## Ta3W13 (space group Amm2), neutral W vacancy (site 1 of 7), 32-atom cell, Ta-rich
HSE06 hybrid DFT results
remark: doubtful: it includes the strain energy of another functional's geometry
defect formation energy: 4.55 eV

## Ge4SeS3 (space group Pm, no. 6)
GW (G0W0 from r2SCAN) results
calculated least direct gap: 1.33 eV
quasiparticle weight at valence top: 0.76
quasiparticle weight at conduction bottom: 0.77
calculated band gap with spin-orbit coupling: 1.26 eV
calculated least direct gap with spin-orbit coupling: 1.31 eV

## IrWO6 (space group Fm-3m, no. 225)
HSE06 hybrid DFT results
density of states within about 0.4 eV of the Fermi level: 0.461 states/eV per atom

## TiNbVIr (space group F-43m)
r2SCAN meta-GGA results
mean Bader charge (Ti): 1.26 e
mean Bader charge (Nb): 0.23 e
mean Bader charge (V): 0.85 e
mean Bader charge (Ir): -2.35 e

## TaCuSrS4 (space group P2_1/m, no. 11), free holes
r2SCAN with spin–orbit coupling results
highest power factor over relaxation time (300 K): 8.7 ×10¹⁰ W/(m K² s)
highest power factor over relaxation time (600 K): 22 ×10¹⁰ W/(m K² s)
highest power factor over relaxation time (900 K): 29 ×10¹⁰ W/(m K² s)

## Ba3CeTh2N6 (space group C2/m)
r2SCAN meta-GGA results
field gradient Vzz (Th): 42.7 ×10²¹ V/m²
field gradient's asymmetry (Th): 0.00
quadrupole coupling size (Th): 3208 MHz
highest NQR line (Th): 962 MHz

## ReB2-type ruthenium diboride (space group P6_3/mmc, no. 194)
r2SCAN meta-GGA results
wavelength (dip in reflectance): 440 nm
reflectance (dip in reflectance): 40 %

## Pb2AgCl5 (space group C2/c, no. 15)
r2SCAN+rVV10 results
mean Bader charge (Ag): 0.60 e
mean Bader charge (Pb): 1.37 e
mean Bader charge (Cl): -0.67 e

## SnCdAg2Se2S2 (space group Fmm2, no. 42), indium substituting for cadmium (InCd), in the growth that favours it most
r2SCAN+rVV10 with HSE06 band edges results
formation energy with Fermi level at valence band top (charge +1): -0.10 eV
formation energy with Fermi level at valence band top (charge 0): 0.79 eV

## RhCuZn6 (space group Pmm2)
r2SCAN meta-GGA results
states at the Fermi level per eV per atom of its element (Rh 4d): 0.49
states at the Fermi level per eV per atom of its element (Cu 3d): 0.069
states at the Fermi level per eV per atom of its element (Zn 3d): 0.007

## BeCdS2 (space group I-42d, no. 122), sulfur-on-cadmium antisite (SCd)
DD-RSH-CAM results
transition level above valence band (+1/0): 0.99 eV
transition level below conduction band (+1/0): 3.07 eV
transition level above valence band (0/-1): 2.50 eV
transition level below conduction band (0/-1): 1.56 eV
transition level above valence band (-1/-2): 2.75 eV
transition level below conduction band (-1/-2): 1.32 eV

## ZnGa8Al6 (space group P-3)
r2SCAN meta-GGA results
field gradient Vzz (Zn): 4.78 ×10²¹ V/m²
field gradient's asymmetry (Zn): 0.00
quadrupole coupling size (Zn): 14.1 MHz
highest NQR line (Zn): 4.23 MHz
field gradient Vzz (Al): -1.00 ×10²¹ V/m²
field gradient's asymmetry (Al): 0.14

## GaIn3P4 (space group R-3m, no. 166)
DFT (PBEsol) results
volume: 19.4 Å³ per atom

## cesium metavanadate (space group Pbcm, no. 57), at 300 K
r2SCAN meta-GGA results
cubic forces at classical thermal displacements percent of harmonic: 16

## alpha-vanadium pentoxide (space group Pmmn, no. 59), silicon substituting for vanadium (Si_V)
HSE06 hybrid DFT results
remark: further charges may be stable
transition level above valence band (+2/+1): 1.39 eV
transition level below conduction band (+2/+1): 1.99 eV
transition level above valence band (+1/0): 1.80 eV
transition level below conduction band (+1/0): 1.57 eV
transition level above valence band (0/-1): 2.16 eV
transition level below conduction band (0/-1): 1.21 eV

## NpBa2Li2S5 (space group C2/m, no. 12)
r2SCAN meta-GGA results
mean electron mass: 9.10 electron masses

## gamma-barium pentafluoroaluminate
derived from diffusion Monte Carlo on cohesion (with LDA's fixed nodes) and from the RPA on formation and cohesion (on r2SCAN's orbitals) results
shortfall of the RPA's cohesive energy: 0.31 eV per atom

## RuMg7Y3 (space group P6_3/mmc, no. 194)
r2SCAN meta-GGA results
absorption of a small sphere in water (400 to 700 nm): 20 μm²/μm³
absorption of a small sphere in water (700 to 1350 nm): 3.7 μm²/μm³

## Pb(AsF6)F (space group P-1)
r2SCAN+rVV10 and r2SCAN results
strongest infrared line: 674 cm-1
strongest infrared line's intensity: 347 km/mol
total infrared intensity: 2356 km/mol
highest polar longitudinal frequency: 747 cm-1

## K0.5Na0.5SbO3/AgNbO3 heterojunction on a (001) AgNbO3 substrate
a dielectric-dependent hybrid with spin–orbit coupling results
hole barrier from the first layer into the second: -1.310 eV
calculated first layer's gap: 2.399 eV
calculated second layer's gap: 2.263 eV

## Ga4Pd3Sr (space group P4/mmm, no. 123)
r2SCAN meta-GGA results
electrons per atom (filled shells, Pd 4d): 9.3
band centre from the Fermi level (filled shells, Pd 4d): -3.48 eV
electrons per atom (filled shells, Ga 4s): 1.2
band centre from the Fermi level (filled shells, Ga 4s): -6.39 eV
electrons per atom (filled shells, Ga 4p): 2.1
band centre from the Fermi level (filled shells, Ga 4p): -3.24 eV

## Bi2Pb3Te6 (space group R-3m, no. 166)
r2SCAN+rVV10 shifted to the HSE06 gap results
calculated onset above band gap: 0.21 eV
onset of direct absorption at 10 per μm: 1.55 eV
direct absorption at 589 nm: 90 per μm
efficiency of an ideal solar cell 0.5 μm thick by direct absorption: 26.5 %

## Heusler InAu2Dy
r2SCAN meta-GGA results
unscreened plasma energy of free electrons: 6.44 eV
lowest plasmon: 12.40 eV
plasmonic quality −ε1/ε2 at 633 nm: 1.7
sunlight absorbed by an opaque piece: 27 %
daylight through a 10 nm film: 37 %
mean interband ε2 from 800 to 2500 nm: 40

## Sr7Na (space group Fm-3m, no. 225)
r2SCAN meta-GGA results
largest atomic moment: 0.08 μB
magnetisation: 0.04 T
size of the spin polarisation at Fermi level: 12 %
lead of parallel spins over the best other order: 11 meV per magnetic atom

## ZnAu4La2Ge3 (space group P-4m2, no. 115)
r2SCAN meta-GGA results
field gradient's asymmetry (La): 0.99
quadrupole coupling size (La): 22.8 MHz
highest NQR line (La): 4.37 MHz
field gradient Vzz (Zn): -2.68 ×10²¹ V/m²
field gradient's asymmetry (Zn): 0.00

## TaNbZr2N4 (space group Pmm2, no. 25)
HSE06 hybrid DFT results
density of states within about 0.2 eV of the Fermi level: 0.300 states/eV per atom

## Lu(HSeO3)(SeO3)·2H2O (space group P2_12_12_1, no. 19)
r2SCAN+rVV10 results
volume: 10.9 Å³ per atom
observed: volume 11.24 Å³/atom (293 K, diffraction)

## BiSr4I5 (space group C2/m, no. 12), vacant strontium site (VSr), site 4i at 0.17 0 0.11
r2SCAN+rVV10 with HSE06 band edges results
remark: further charges may be stable
emission width at 300 K (electron capture at charge -1): 0.33 eV

## Ba3PoSe2 (space group P-3m1, no. 164)
r2SCAN shifted to the HSE06 gap with spin–orbit coupling results
refractive index at 589 nm (across c): 2.70
refractive index at 589 nm (along c): 2.65

## Ti2I2BrCl (space group Pmn2_1, no. 31)
r2SCAN+U+rVV10 results
energy of formation: -1.33 eV per atom

## PbCdF6 (space group R-3, no. 148)
PBEsol+D3(BJ) results
calculated band gap: 1.70 eV

## CaF2-type nickel disilicide
DFT-LDA results
volume: 12.8 Å³ per atom
observed: volume 13.17 Å³/atom (diffraction)